Ionization energy
- In: 558 kJ/mol
- Sn: 709 kJ/mol
- Sb: 831 kJ/mol
- Te: 869 kJ/mol